CsHg2GaSe4 (space group I222) was studied in hybrid DFT (HSE06), where its V/N equals 34.2 Å³ per atom.
Within PET-OMAD-S (machine-learned potential), Ag5Al (space group P4/mmm) (+0.75% uniaxial strain along [100]) is found to have a V/N of 16.4 Å³ per atom.
Ag2CaGeCl6 (space group R3) was studied in DFT (PBEsol), where its V/N equals 24.2 Å³ per atom.
Within r2SCAN+U, ZnMnSnO4 (space group P4122) is found to have a V/N of 12.0 Å³ per atom.
Sr2RhPdN (space group P4/mmm) was studied in DFT (r2SCAN), where its V/N equals 21.6 Å³ per atom.
MgCd3Te4 (space group P-4m2) was studied in DFT (r2SCAN), where its V/N equals 34.9 Å³ per atom.
CoIr2 (space group Cmcm) was studied in DFT (r2SCAN), where its V/N equals 13.2 Å³ per atom.
Ru5Pt4 (space group I4/mmm) (+1% uniaxial strain along [110]) was studied in hybrid DFT (HSE06), where its V/N equals 14.1 Å³ per atom.
Ca3AlAs3 (space group Pnma) was studied in DFT (r2SCAN), where its V/N equals 24.6 Å³ per atom.
Within DFT (r2SCAN), CuZnGa6 (space group C2/m) is found to have a V/N of 16.9 Å³ per atom.
K3ICl2 (space group P-3m1) was studied in r2SCAN+rVV10, where its V/N equals 34.2 Å³ per atom.
CoAuCu4Sn6 (space group P-3m1) (at 10 GPa) was studied in DFT (r2SCAN), where its V/N equals 17.4 Å³ per atom.
Within DFT (r2SCAN), Fr2NbOF5 (space group I4mm) is found to have a V/N of 23.0 Å³ per atom.
Ga8BiAs7 (space group F-43m) was studied in r2SCAN+rVV10, where its V/N equals 23.5 Å³ per atom.
Within CHGNet 0.3.0 (machine-learned potential), MnP-type vanadium monosulfide (-0.5% biaxial strain in the (001) plane) is found to have a V/N of 13.5 Å³ per atom. Experiment gives unstrained VS (Pnma) a volume of 14.11 Å³/atom (diffraction).
Within DFT (PBEsol), Cu2ZnGeS3Te (space group Aem2) is found to have a V/N of 20.1 Å³ per atom.
Within DFT (r2SCAN), Yb2Pb (space group P63/mmc) is found to have a V/N of 29.1 Å³ per atom. In the lab, Yb2Pb (Pnma) shows a volume of 31.09 Å³/atom (diffraction).
MgZrAl2 (space group P4/mmm) was studied in DFT (r2SCAN), where its V/N equals 18.3 Å³ per atom.
Within DFT (r2SCAN), Sr4CaCr2O6S2 (space group P-4m2) is found to have a V/N of 16.7 Å³ per atom.
FrP2IO8 (space group C2/m) was studied in DFT (r2SCAN), where its V/N equals 17.0 Å³ per atom.
Fe2Mo (space group P63/mmc) (-0.75% biaxial strain in the (11-20) plane) was studied in EAM (force field), where its V/N equals 13.0 Å³ per atom.
YScAu2Ga2 (space group P-3m1) was studied in DFT (r2SCAN), where its V/N equals 19.6 Å³ per atom.
BaBiSbSe2 (space group P21/m) (no spin) was studied in DFT (r2SCAN), where its V/N equals 33.5 Å³ per atom.
Within r2SCAN+rVV10, PdS6F2 (space group C2/m) is found to have a V/N of 19.4 Å³ per atom.
full-Heusler Li2TlBi was studied in r2SCAN+rVV10, where its V/N equals 22.4 Å³ per atom.
Within AM05, Ta2NbCN2 (space group Pm) is found to have a V/N of 11.5 Å³ per atom.
Within hybrid DFT (HSE06), Zn5SeTe4 (space group I-4) is found to have a V/N of 27.8 Å³ per atom.
Within DFT (PBEsol), Ga2Al3P2Sb3 (space group R3m) is found to have a V/N of 25.2 Å³ per atom.
KDyW2O8 (space group C2/c) was studied in DFT (r2SCAN), where its V/N equals 13.1 Å³ per atom.
Within r2SCAN+SOC, BaCu2Si (space group P63/mmc) is found to have a V/N of 21.2 Å³ per atom.
Within PET-MAD-S 1.6 (machine-learned potential), Mg4Pd3Cu (space group Fmmm) is found to have a V/N of 15.5 Å³ per atom.
Within DFT (PBEsol), Au5Cu (space group P-62m) is found to have a V/N of 16.5 Å³ per atom.